compound & method & unit cell volume \\
\hline
Yb3Ga5O12 (garnet, Ia-3d, Z = 8, X-ray diffraction) & experiment & 1818 Å³, or 11.36 Å³ per atom \\
Rb2Mo6Se6 (P63/m, 14 atoms per cell) & experiment & 333.4 Å³, or 23.81 Å³ per atom \\
PtO (tetragonal, P42/mmc, Z = 2) & experiment & 49.65 Å³, or 12.41 Å³ per atom \\
Sr3GaN3 (P63/m, 14 atoms per cell, 235 K, X-ray diffraction) & experiment & 269.5 Å³, or 19.25 Å³ per atom \\
Mn3Fe2Si3 (P63/mcm, Z = 2, 300 K, time-of-flight neutron powder diffraction) & experiment & 194.3 Å³, or 12.14 Å³ per atom \\
ErCl3O12 (P63/m, Z = 2, diffraction) & experiment & 410 Å³, or 12.81 Å³ per atom \\
KLi3Si12Sn2O30 (P6/mcc, Z = 2, diffraction) & experiment & 1236 Å³, or 12.87 Å³ per atom \\
BaGe2 (I41/amd, Z = 4, diffraction) & experiment & 333.1 Å³, or 27.76 Å³ per atom \\
CuPd (CsCl type, Pm-3m, 2 atoms per cell) & experiment & 26.73 Å³, or 13.37 Å³ per atom \\
EuB6 (cubic hexaboride, Pm-3m, Z = 1, diffraction) & experiment & 73.31 Å³, or 10.47 Å³ per atom \\
LuHg3 (Ni3Sn type, hexagonal, P63/mmc, 8 atoms per cell) & experiment & 175.7 Å³, or 21.96 Å³ per atom \\
Tl2Ba2CuO6 (I4/mmm, Z = 2) & experiment & 347.1 Å³, or 15.78 Å³ per atom \\
CeB6 (Pm-3m, 7 atoms per cell, 338 K, diffraction) & experiment & 71.11 Å³, or 10.16 Å³ per atom \\
CeNiGe3 (SmNiGe3-type orthorhombic, Cmmm, 20 atoms per cell, powder XRD) & experiment & 376 Å³, or 18.80 Å³ per atom \\
Li2ZnSb (CuHg2Ti type, F-43m, 16 atoms per cell, Zn/Li disordered on two sites, X-ray diffraction) & experiment & 271.1 Å³, or 16.94 Å³ per atom \\
SbRu (Pnma, 8 atoms per cell, diffraction) & experiment & 145.2 Å³, or 18.15 Å³ per atom \\
Y5Si3 (Mn5Si3 type, P63/mcm, Z = 2) & experiment & 390.8 Å³, or 24.43 Å³ per atom \\
CoH15C5N3Cl3 (P212121, 108 atoms per cell, 293 K, diffraction) & experiment & 1074 Å³, or 9.94 Å³ per atom \\
N3H22BiC6OCl6 (P-1, Z = 2, 296 K, diffraction) & experiment & 880.5 Å³, or 11.29 Å³ per atom \\
ZnSb2Cl2O3 (Pnma, 32 atoms per cell, 298 K, diffraction) & experiment & 617.2 Å³, or 19.29 Å³ per atom \\
DyMnO3 (orthorhombic perovskite (Pbnm), Pnma, Z = 4, ceramic, 300 K, Pbnm setting, powder XRD) & experiment & 228.4 Å³, or 11.42 Å³ per atom \\
NbAgO3 (Pbcm, Z = 8, 292 K, diffraction) & experiment & 485.9 Å³, or 12.15 Å³ per atom \\
CaO (cF8, Fm-3m, 8 atoms per cell) & experiment & 110.6 Å³, or 13.82 Å³ per atom \\
V5O9 (P-1, 28 atoms per cell, diffraction) & experiment & 279.7 Å³, or 9.99 Å³ per atom \\
C10H7IN2O (P-1, Z = 2, 293 K, diffraction) & experiment & 521 Å³, or 12.40 Å³ per atom \\
SrNi2As2 (ThCr2Si2-type tetragonal, I4/mmm, 10 atoms per cell, 300 K) & experiment & 177.6 Å³, or 17.76 Å³ per atom \\
Ba3TiS5 (I4/mcm, 36 atoms per cell, diffraction) & experiment & 986.4 Å³, or 27.40 Å³ per atom \\
BaVS3 (C2221, Z = 4, diffraction) & experiment & 434.6 Å³, or 21.73 Å³ per atom \\
Tm3Cu4Ge4 (Immm, Z = 2, diffraction) & experiment & 375.1 Å³, or 17.05 Å³ per atom \\
CaSn(BO3)2 (R-3, hexagonal axes, Z = 3) & experiment & 326.3 Å³, or 10.88 Å³ per atom \\
NbC (γ, fcc (rock-salt), Fm-3m, 8 atoms per cell) & experiment & 88.78 Å³, or 11.10 Å³ per atom \\
Rb3Zr2P5S18 (Cc, 112 atoms per cell, diffraction) & experiment & 3055 Å³, or 27.28 Å³ per atom \\